Calculated properties

We ran r²SCAN on ZnMg3La2 [R-3m] and found that its modulus of rigidity is 23.7 GPa, its elastic modulus (E) is 59.6 GPa, its Poisson coefficient is 0.26, its density is 4.42 g cm⁻³, its bulk modulus −V(∂P/∂V) is 41.0 GPa and its universal anisotropy index A^U is 0.10.
We ran r²SCAN on K2Mg3F8 [C2/m] and found that its modulus of rigidity is 20 GPa and its elastic modulus (E) is 53 GPa.
We ran r²SCAN on GaTi3C2 [P63/mmc] and found that its modulus of rigidity is 136 GPa, its elastic modulus (E) is 323 GPa, its Poisson coefficient is 0.19, its density is 5.26 g cm⁻³, its bulk modulus −V(∂P/∂V) is 172 GPa and its universal anisotropy index A^U is 0.05.
We ran r2SCAN+rVV10 on HgAg2GeTe4 [I-4] and found that its modulus of rigidity is 13.5 GPa, its elastic modulus (E) is 37.0 GPa, its Poisson coefficient is 0.37, its density is 6.55 g cm⁻³, its bulk modulus −V(∂P/∂V) is 46.4 GPa and its universal anisotropy index A^U is 0.97.
When Mo3VSe8 [P-6m2] is calculated with r2SCAN+rVV10, the modulus of rigidity is 27.5 GPa, the elastic modulus (E) is 69.1 GPa, the Poisson coefficient is 0.26, the density is 6.50 g cm⁻³ and the bulk modulus −V(∂P/∂V) is 35.0 GPa.
We ran r²SCAN on NbGd3O7 [Pnma] and found that its modulus of rigidity is 74.6 GPa, its elastic modulus (E) is 189 GPa, its Poisson coefficient is 0.27, its density is 7.46 g cm⁻³, its bulk modulus −V(∂P/∂V) is 128 GPa and its universal anisotropy index A^U is 0.38.
We ran r²SCAN on Mg2ScLa9 [P4/mmm] and found that its modulus of rigidity is 19.0 GPa, its elastic modulus (E) is 46.5 GPa, its Poisson coefficient is 0.22, its density is 5.49 g cm⁻³, its bulk modulus −V(∂P/∂V) is 27.9 GPa and its universal anisotropy index A^U is 0.27.
When Pt3Fe2W [P4/mmm] is calculated with r²SCAN, the modulus of rigidity is 121 GPa, the elastic modulus (E) is 311 GPa, the Poisson coefficient is 0.29, the density is 17 g cm⁻³, the bulk modulus −V(∂P/∂V) is 241 GPa and the universal anisotropy index A^U is 0.63.
We ran r2SCAN+U on Zn2V3O8 [P1] and found that its modulus of rigidity is 51.8 GPa, its elastic modulus (E) is 139 GPa, its Poisson coefficient is 0.34, its density is 4.85 g cm⁻³, its bulk modulus −V(∂P/∂V) is 148 GPa and its universal anisotropy index A^U is 1.7.
When Al2SrTe4 [P4/nbm] is calculated with r2SCAN+rVV10, the modulus of rigidity is 17.9 GPa, the elastic modulus (E) is 44.5 GPa, the Poisson coefficient is 0.24, the density is 4.69 g cm⁻³, the bulk modulus −V(∂P/∂V) is 28.3 GPa and the universal anisotropy index A^U is 0.49.
We ran r²SCAN on La3MgFe8 [R3m] and found that its modulus of rigidity is 38.1 GPa, its elastic modulus (E) is 99.0 GPa, its Poisson coefficient is 0.30, its density is 7.20 g cm⁻³, its bulk modulus −V(∂P/∂V) is 82.3 GPa and its universal anisotropy index A^U is 0.39.
When SnRhRu2Sc4 [R-3m] is calculated with r²SCAN, the modulus of rigidity is 51.6 GPa, the elastic modulus (E) is 137 GPa, the Poisson coefficient is 0.33, the density is 7.09 g cm⁻³, the bulk modulus −V(∂P/∂V) is 133 GPa and the universal anisotropy index A^U is 0.40.
When Mo6TbSe8 Chevrel phase is calculated with r²SCAN, the modulus of rigidity is 39.7 GPa, the elastic modulus (E) is 102 GPa, the Poisson coefficient is 0.29, the density is 7.34 g cm⁻³, the bulk modulus −V(∂P/∂V) is 76.5 GPa and the universal anisotropy index A^U is 0.95.
We ran r²SCAN on SrCa4P3O12F [P63] and found that its modulus of rigidity is 49 GPa and its elastic modulus (E) is 125 GPa.
We ran r²SCAN on β-NiMn and found that its modulus of rigidity is 70 GPa and its elastic modulus (E) is 183 GPa.
When SnGeTe2 [Cm] is calculated with r²SCAN, the modulus of rigidity is 17 GPa and the elastic modulus (E) is 42 GPa.
We ran r²SCAN on Sc6Te3Se2S [C2/m] and found that its modulus of rigidity is 45.5 GPa, its elastic modulus (E) is 114 GPa, its Poisson coefficient is 0.25, its density is 5.20 g cm⁻³, its bulk modulus −V(∂P/∂V) is 74.9 GPa and its universal anisotropy index A^U is 0.40.
When Sr2SnO9P2 [C2/c] is calculated with r²SCAN, the modulus of rigidity is 47.6 GPa, the elastic modulus (E) is 124 GPa, the Poisson coefficient is 0.30, the density is 4.68 g cm⁻³, the bulk modulus −V(∂P/∂V) is 102 GPa and the universal anisotropy index A^U is 1.1.
When calcium ferrite-type magnesium aluminum oxide is calculated with r²SCAN, the modulus of rigidity is 133 GPa and the elastic modulus (E) is 331 GPa. Experimentally, MgAl2O4 (Fd-3m) has a shear modulus of 106 GPa (294 K, impulse excitation of vibration). Experimentally, MgAl2O4 (spinel, Fd-3m) has a Young's modulus of 271 GPa (ceramic).
When GaPtO2 [R-3m] is calculated with r²SCAN, the modulus of rigidity is 95 GPa and the elastic modulus (E) is 249 GPa.
When green phase CuDy2BaO5 is calculated with r²SCAN, the modulus of rigidity is 72.9 GPa, the elastic modulus (E) is 186 GPa, the Poisson coefficient is 0.27, the density is 8.21 g cm⁻³, the bulk modulus −V(∂P/∂V) is 135 GPa and the universal anisotropy index A^U is 0.33.
When Cr4W5V [P4/mmm] is calculated with r²SCAN, the modulus of rigidity is 131 GPa, the elastic modulus (E) is 341 GPa, the Poisson coefficient is 0.31, the density is 14.2 g cm⁻³, the bulk modulus −V(∂P/∂V) is 292 GPa and the universal anisotropy index A^U is 0.20.
When CuErO2 [P63/mmc] is calculated with r2SCAN+U, the modulus of rigidity is 38 GPa and the elastic modulus (E) is 104 GPa.
When MnMg2O4 [Cmmm] is calculated with r2SCAN+U, the modulus of rigidity is 95.4 GPa, the elastic modulus (E) is 231 GPa, the Poisson coefficient is 0.21, the density is 3.86 g cm⁻³, the bulk modulus −V(∂P/∂V) is 132 GPa and the universal anisotropy index A^U is 0.28. Experimentally, MnMg2O4 (Fd-3m) has a density of 3630 kg/m³.